Simulation summary

r2SCAN+rVV10 predicts that cubic Ir (111)/B2 YAg (100), lattice match 2 has a work of separation W_sep of 4.52 J/m2, a minimum interfacial distance of 2.59 Å and a work function difference (Ir minus YAg) of 2.26 eV.
PBE+D3 gives Cr2 O4 Si1 (Fddd) (remark: D3 may have made this false; in its own antiferromagnetic order) a net spin moment of 0.00 μB per atom.
HSE06, with a core hole gives GaNb3O9 (Pmc21) a spread of O 1s binding energies across sites (HSE06) of 0.92 eV.
DFT-r2SCAN predicts that TiVN (P4/nmm) has an enthalpy of formation of -1.35 eV atom⁻¹.
HSE06+D3 gives a sheet of Mo2S3Se (Pmc21) (3 layers) a computed band gap Eg of 1.28 eV. In the lab, Mo2S3Se (alloy, P63/mmc) shows an optical gap of 1.79 eV (1 layer, photoluminescence).
r2SCAN+U+rVV10 gives rubidium nickel scandium chloride (RbNiScCl6) (P312) a μ_Ni of 1.69 μ_B and a μ_Cl of 0.04 μ_B.
r2SCAN+rVV10 predicts that Sr2PtBr (P21/m) has a mean Bader effective charge QB of Sr of 1.36 e, a mean Bader effective charge QB of Pt of -1.81 e and a mean Bader effective charge QB of Br of -0.90 e.
r2SCAN+rVV10 gives Mg5 Sc10 Se3 Te21 Zr2 (P3m1) a density ρ of 4.84 g/cm3, an energy relative to competing phases of 31 meV per atom and an energy of cohesion of 4.32 eV atom⁻¹.
DFT-PBEsol gives niobium tungsten silicide (Nb2WSi6) (C222) a bulk elastic modulus of 202 GPa.
r2SCAN+rVV10 predicts that F6 Ge2 Sr1 (C2/m) has an average volume of strontium atoms by Bader partitioning of 16.9 Å^3, an average volume of germanium atoms by Bader partitioning of 19.1 Å^3 and an average volume of fluorine atoms by Bader partitioning of 14.8 Å^3.
DFT-r2SCAN gives magnesium manganese germanide (MgMnGe) (P4/nmm) an rms vibrational amplitude of magnesium in the c direction at 298 K of 0.091 Å, an rms displacement of Mg perpendicular to c at 298 K of 0.109 Å, an rms vibrational amplitude of manganese in the c direction at 298 K of 0.081 Å, an rms displacement of Mn perpendicular to c at 298 K of 0.083 Å, an rms vibrational amplitude of germanium in the c direction at 298 K of 0.081 Å and an rms displacement of Ge perpendicular to c at 298 K of 0.084 Å.
RS-DDH gives a neutral H interstitial in LiSrCrF6 (P312) (27-atom cell) a computed energy of the lowest unoccupied state relative to the highest occupied state of 5.722 eV, a total magnetization of the cell of 10 μ_B and a maximum local spin moment of 3.708 μ_B.